- calcite-type VBO3: r²SCAN+U elastic stiffness constant C11 394 GPa, elastic stiffness constant C12 175 GPa, elastic stiffness constant C13 125 GPa, elastic stiffness constant C33 259 GPa, elastic stiffness constant C44 88.5 GPa, elastic stiffness constant C14 17.5 GPa
- AgCu2PS4 (Pmn21), interstitial H, in the growth that favours it most: r²SCAN with HSE06 band edges E_f(q = +1, E_F = E_VBM) 1.05 eV, E_f(q = 0, E_F = E_VBM) 2.50 eV, E_f(q = -1, E_F = E_VBM) 3.06 eV
- NiPt2La (P4/mmm): LDA formation energy -0.58 eV/atom
- Co2HoGe2 (I4/mmm): r²SCAN elastic stiffness constant C11 212 GPa, elastic stiffness constant C12 62.8 GPa, elastic stiffness constant C13 94.0 GPa, elastic stiffness constant C33 216 GPa, elastic stiffness constant C44 80.8 GPa, elastic stiffness constant C66 79.4 GPa
- NiCuP2O7 (P-1): r²SCAN+U calculated direct band gap 1.75 eV
- GaPd3Ca2 (R-3m), slab: large: RPBE (remark: −1.39 eV and −1.16 eV on other faces) O adsorption energy (RPBE) -0.82 eV
- Al3YN4 (Cm), (010) slab, Al3YN4 termination above Al3YN4, from the bulk band edges: r²SCAN conduction band minimum below the vacuum level 1.03 eV
- NiBrCl2 (P-1): r²SCAN+U+rVV10 effective mass of holes at 6° to the a-axis 1.4 m₀, m_h* (6° from b) 4.0 m₀
- PdTeSe (P3m1): the Boltzmann equation for a metal (r²SCAN, scaled by Ziman's formula, with PBEsol's spin-orbit correction) phonon-limited resistivity at 77 K from the Ziman formula (r2SCAN, including any spin-orbit correction) 5.38 μΩ-cm
- a-Hf0.51Sr0.3Zr0.19O1.7: r²SCAN+rVV10 (remark: a learned potential made the glass) average Z*(Hf) 4.67 e, average Z*(O) -2.40 e, average Z*(Sr) 2.58 e, average Z*(Zr) 4.84 e
- rhombohedral BiAgSe2 (R-3m): r²SCAN shear modulus G 20.0 GPa, modulus of elasticity 54.2 GPa, Poisson ratio 0.35, volumetric mass density 7.93 g/cm³, bulk modulus −V(∂P/∂V) 60.8 GPa, elastic anisotropy index Aᵁ 0.29; vs lab value: BiAgSe2 (P-3m1): density 7.95 g/cm³ (300 K, X-ray density)
- hcp Tb (P63/mmc): optB88-vdW G (polycrystalline average) 23.6 GPa, aggregate Young's modulus 59.7 GPa, isotropic transverse contraction ratio 0.265, C11 72.8 GPa, C12 23.9 GPa, C13 26.0 GPa; vs lab value: shear modulus 22.1 GPa (α, close-packed hexagonal, 300 K), Young's modulus 57.2 GPa (polycrystal, 298 K), Poisson's ratio 0.261 (polycrystal, 295 K), C11 67.88 GPa (single crystal, 295 K, ultrasonic pulse superposition), C12 25 GPa (hexagonal, single crystal, 298 K), C13 21.8 GPa (single crystal)